MgSc2S4 (space group Imma)
functional: a learned potential, on a structure that the potential relaxed and DFT didn't
volume by a learned potential, on a structure that it relaxed and DFT didn't: 19.80 Å³ per atom
formation energy by a learned potential, on a structure that it relaxed and DFT didn't: -2.036 eV per atom
energy above rivals by a learned potential, on a structure that it relaxed and DFT didn't: 44 meV per atom
experiment: MgSc2S4 (Fd-3m): volume 21.43 Å³/atom (diffraction)

In5Pb3 (space group P4/mmm)
functional: r²SCAN
interband ε2 (3 eV): 8.1
interband ε2 (5 eV): 1.3